First ionization potential
- antimony: 8.61 eV
- tellurium: 9.01 eV